Computed values

Ba3AlO [Pm-3m, no. 221] by DFT-PBEsol => bulk modulus 37 GPa
chalcopyrite CuInS2 by DFT-PBEsol => bulk modulus 76 GPa; vs experimental value: bulk modulus 75 GPa
Au3AsS3 [P-3m1, no. 164] by r2SCAN+rVV10 => bulk modulus 18 GPa
BaTa4C6 [P4/mmm, no. 123] by SevenNet-0 (machine-learned potential) => bulk modulus 180 GPa
ZrTiV2O6 [R3, no. 146] by r2SCAN+U => bulk modulus 175 GPa
Zr3Pd2PtZn3In3 [Imm2] by PET-OMAD-S (machine-learned potential) => bulk modulus 124 GPa
La2Ru2Ir3B4 [Fmmm] by DFT-r2SCAN => bulk modulus 205 GPa
Rb2BaCl6 [P-1] by r2SCAN+rVV10 => bulk modulus 20 GPa
Hf6Ni16Si7 [Fm-3m, no. 225] by DFT-r2SCAN => bulk modulus 215 GPa
BaMgGa3 [I-4m2, no. 119] by DFT-r2SCAN => bulk modulus 47 GPa
LaTi2Ga4 [I4/mmm, no. 139] by DFT-r2SCAN => bulk modulus 92 GPa
BaTm2ZnO5 [Pnma] by DFT-r2SCAN => bulk modulus 148 GPa
TlPbBi [Imm2, no. 44] by DFT-r2SCAN => bulk modulus 30 GPa
CaPd4Al8 [I4/mmm, no. 139] by DFT-r2SCAN => bulk modulus 124 GPa
C10H14Cl2CoN2O2 [P-1, no. 2] by r2SCAN+rVV10 => bulk modulus 20 GPa
TiNiRh4Zn2 [P4/mmm, no. 123] by DFT-r2SCAN => bulk modulus 212 GPa
Ba3Ge4P6 [P2_1/m, no. 11] by DFT-r2SCAN => bulk modulus 50 GPa
K2BaMnV2O8 [P-3m1, no. 164] by r2SCAN+U => bulk modulus 73 GPa
double perovskite Ca2MgTeO6 by DFT-r2SCAN => bulk modulus 140 GPa
colquiriite-type LiSrAlF6 by vdW-DF2 => bulk modulus 60 GPa
Ti4MnRh3 [P4/mmm, no. 123] by DFT-r2SCAN => bulk modulus 205 GPa
MnFe2O4 [Pc, no. 7] by r2SCAN+U => bulk modulus 75 GPa; vs experimental value: MnFe2O4 (spinel, Fd-3m): bulk modulus 185 GPa
Na12LiTl6 [R-3, no. 148] by r2SCAN+rVV10 => bulk modulus 16 GPa
AlLaCu [P4/nmm] by DFT-PBEsol => bulk modulus 59 GPa